hybrid DFT (HSE06) run on erbium selenite (Er2(SeO3)3) (space group P-1) (remark: 4f levels left out) finished: calculated least direct gap = 5.51 eV
hybrid DFT (HSE06) run on λ-Ta2O5 (space group Pbam) finished: calculated least direct gap = 3.75 eV; vs lab value: Ta2O5 (Amm2): band gap = 4.0 eV (powder, diffuse reflectance)
r²SCAN+U run on nickel niobate (NiNb2O6) (space group P1) finished: calculated least direct gap = 2.44 eV; vs lab value: NiNb2O6 (columbite-type orthorhombic, Pbcn): band gap = 2.2 eV
hybrid DFT (HSE06) run on CaIn2As2 (space group R-3m) finished: calculated least direct gap = 0.47 eV, calculated band gap with spin-orbit coupling = 0.46 eV
hybrid DFT (HSE06) run on α-GeSe (space group Pnma) finished: calculated least direct gap = 0.37 eV, calculated band gap with spin-orbit coupling = 0.31 eV; vs lab value: smallest direct gap = 1.15 eV (single crystal, room-temperature absorption), band gap = 1.2 eV (optical)
hybrid DFT (HSE06) run on Rb2USi4O12 (space group P-1) finished: calculated least direct gap = 4.84 eV, calculated band gap with spin-orbit coupling = 4.52 eV, calculated least direct gap with spin-orbit coupling = 4.52 eV
GW (G₀W₀@r²SCAN) run on BaNb4O11 (space group P6322) finished: calculated least direct gap = 4.36 eV, quasiparticle weight at valence top = 0.74, quasiparticle weight at conduction bottom = 0.77, calculated band gap with spin-orbit coupling = 4.13 eV, calculated least direct gap with spin-orbit coupling = 4.32 eV
DFT (r2SCAN) run on LuIrO4 (space group Cmmm) finished: calculated least direct gap = 0.67 eV